Calculated properties

Calculations on the (111) surface of NaCuF3 [P21/c] (ending in 2 F over F, from the bulk band edges) with HSE06 yield a VBM depth below vacuum of 8.07 eV.
With r2SCAN, we obtain for the (20-1) triclinic In4Sn3O12 surface [P1, No. 1] (O-terminated, with O and O beneath, from the bulk band edges) a VBM depth below vacuum of 7.29 eV.
With r²SCAN+rVV10, we obtain for the (110) orthorhombic K2AgBi surface [Cmcm, No. 63] (K-terminated, with Bi beneath, from the bulk band edges) a VBM depth below vacuum of 2.82 eV.
In the lab, the (101) surface of TiO2 (I41/amd) shows a surface ionisation energy of 8.07 eV ((101) face, photoelectron spectroscopy). With HSE06, we obtain for the (101) anatase TiO2 surface [I41/amd, No. 141] (O-terminated, with Ti beneath, from the bulk band edges) a VBM depth below vacuum of 8.32 eV.
Calculations on the (010) surface of Na3SbO4 [P2/c] (ending in Na over Na and 2 O, from the bulk band edges) with HSE06 yield a VBM depth below vacuum of 5.79 eV.
With r²SCAN+rVV10, we obtain for the (102) orthorhombic Ba2In5P5 surface [Pnma, No. 62] (terminated by 2 In, with 2 P beneath, from the bulk band edges) a VBM depth below vacuum of 3.58 eV.
Calculations on a sheet of YHBrI [R3m] (1 layer) with HSE06+D3 (remark: doubtful) yield a VBM depth below vacuum of 6.90 eV.
Calculations on the (110) surface of SrCu3Sn4O12 [Im-3] (ending in 2 O over O, from the bulk band edges) with r2SCAN yield a VBM depth below vacuum of 6.18 eV.